Simulation summary

At the r²SCAN+rVV10 level, WTe2 (Pa-3) shows a magnetic moment of 0.68 μB per atom. According to r2SCAN meta-GGA, C1 Mg1 N2 Ti2 (Immm) has a density of 4.45 g/cm³, an energy above competing phases of 123 meV/atom, a cohesive energy of 5.97 eV/atom and a states at Fermi level of 0.07 per eV per atom. According to r²SCAN fit to orders, Monte Carlo, Fe3 K1 O7 Si1 (P3) (transition: Curie) has a Curie temperature by the fit to orders of 669 K. According to the Hubbard-I limit (on PBEsol, with multiplets scaled to measurement), B2 Nd1 Os2 (Fddd) has a f ion's valence in the Hubbard-I limit of 3 and an energy to bring an electron from the filled bands into the f shell, in the Hubbard-I limit of 2.9 eV.